Within Boltzmann equation in r²SCAN, WTlSbO6 in Ima2 is found to have a share of the lattice thermal conductivity that is tunnelling between modes at 300 K by the Boltzmann equation in r2SCAN of 22.17 %, a ratio of the best direction's lattice thermal conductivity to the worst's at 300 K by the Boltzmann equation in r2SCAN of 1.44, a lattice thermal conductivity in its worst direction at 300 K by the Boltzmann equation in r2SCAN of 1.41 W/(m K), a mean width of the phonons, as a share of their frequency, at 300 K by the Boltzmann equation in r2SCAN of 3.95 % and a mean lattice thermal conductivity in r2SCAN at 300 K of 1.69 W/(m K). Within Boltzmann equation in r²SCAN, BaSb in P-62m is found to have a share of the lattice thermal conductivity that is tunnelling between modes at 300 K by the Boltzmann equation in r2SCAN of 6.73 %, a ratio of the best direction's lattice thermal conductivity to the worst's at 300 K by the Boltzmann equation in r2SCAN of 1.07, a lattice thermal conductivity in its worst direction at 300 K by the Boltzmann equation in r2SCAN of 1.96 W/(m K), a mean width of the phonons, as a share of their frequency, at 300 K by the Boltzmann equation in r2SCAN of 1.71 % and a mean lattice thermal conductivity in r2SCAN at 300 K of 2.04 W/(m K). InBiO3 in Pna2_1 was studied in Boltzmann equation in r²SCAN, where its share of the lattice thermal conductivity that is tunnelling between modes at 300 K by the Boltzmann equation in r2SCAN equals 14.84 %, its ratio of the best direction's lattice thermal conductivity to the worst's at 300 K by the Boltzmann equation in r2SCAN equals 1.19, its lattice thermal conductivity in its worst direction at 300 K by the Boltzmann equation in r2SCAN equals 2.82 W/(m K), its mean width of the phonons, as a share of their frequency, at 300 K by the Boltzmann equation in r2SCAN equals 4.06 % and its mean lattice thermal conductivity in r2SCAN at 300 K equals 3.05 W/(m K). ScBiTe3 in R3m was studied in Boltzmann equation in r²SCAN+rVV10 (remark: relaxed again to a volume 8% larger than its try's), where its share of the lattice thermal conductivity that is tunnelling between modes at 300 K by the Boltzmann equation in r2SCAN equals 2.13 %, its ratio of the best direction's lattice thermal conductivity to the worst's at 300 K by the Boltzmann equation in r2SCAN equals 3.11, its lattice thermal conductivity in r2SCAN with dispersion forces at 300 K in the worst direction equals 0.97 W/(m K), its mean width of the phonons, as a share of their frequency, in r2SCAN with dispersion forces at 300 K equals 1.8 % and its mean lattice thermal conductivity at 300 K by the Boltzmann equation in r2SCAN equals 2.34 W/(m K). Measurements on Bi2SeS2 (Pnma) find a thermal conductivity of 0.87 W/(m K) (polycrystal, 99% dense, 295 K, less the electrons' part, laser flash). Bi2SeS2 in R-3m was studied in Boltzmann equation in r²SCAN+rVV10, where its share of the lattice thermal conductivity that is tunnelling between modes at 300 K by the Boltzmann equation in r2SCAN equals 6.00 %, its ratio of the best direction's lattice thermal conductivity to the worst's at 300 K by the Boltzmann equation in r2SCAN equals 3.38, its lattice thermal conductivity in its worst direction at 300 K by the Boltzmann equation in r2SCAN equals 0.92 W/(m K), its mean width of the phonons, as a share of their frequency, at 300 K by the Boltzmann equation in r2SCAN equals 3.50 % and its mean lattice thermal conductivity at 300 K by the Boltzmann equation in r2SCAN equals 2.38 W/(m K). Within Boltzmann equation in r²SCAN, Sr5Ge2N6 in C2/c is found to have a share of the lattice thermal conductivity that is tunnelling between modes at 300 K by the Boltzmann equation in r2SCAN of 38.00 %, a ratio of the best direction's lattice thermal conductivity to the worst's at 300 K by the Boltzmann equation in r2SCAN of 1.19, a lattice thermal conductivity in r2SCAN at 300 K in the worst direction of 1.06 W/(m K), a mean width of the phonons, as a share of their frequency, at 300 K by the Boltzmann equation in r2SCAN of 3.90 % and a mean lattice thermal conductivity at 300 K by the Boltzmann equation in r2SCAN of 1.14 W/(m K). Within Boltzmann equation in r²SCAN+rVV10, PtSiSb in Pbca is found to have a share of the lattice thermal conductivity that is tunnelling between modes at 300 K by the Boltzmann equation in r2SCAN of 0.53 %, a ratio of the best direction's lattice thermal conductivity to the worst's at 300 K by the Boltzmann equation in r2SCAN of 1.69, a lattice thermal conductivity in its worst direction at 300 K by the Boltzmann equation in r2SCAN of 12.53 W/(m K), a mean width of the phonons, as a share of their frequency, at 300 K by the Boltzmann equation in r2SCAN of 0.47 % and a mean lattice thermal conductivity in r2SCAN with dispersion forces at 300 K of 16.6 W/(m K). Measurements on SnS2 (P-3m1) find a thermal conductivity of 3.45 W/(m K) (nanostructure, 16 nm, in the basal plane, 295 K, microfabricated thermoelectric measurement platform). SnS2 in P2_1/c was studied in Boltzmann equation in r²SCAN+rVV10, where its share of the lattice thermal conductivity that is tunnelling between modes at 300 K by the Boltzmann equation in r2SCAN equals 15.93 %, its ratio of the best direction's lattice thermal conductivity to the worst's at 300 K by the Boltzmann equation in r2SCAN equals 1.61, its lattice thermal conductivity in r2SCAN with dispersion forces at 300 K in the worst direction equals 0.692 W/(m K), its mean width of the phonons, as a share of their frequency, in r2SCAN with dispersion forces at 300 K equals 2.5 % and its mean lattice thermal conductivity at 300 K by the Boltzmann equation in r2SCAN equals 0.89 W/(m K).